Laboratory data

composition, source, unit cell volume [Å³]
"Cr2CuO4 (I41/amd, Z = 4, 293 K, diffraction)", experimental, 282.8
"PuOs2 (P63/mmc, Z = 4, X-ray diffraction)", experimental, 214.2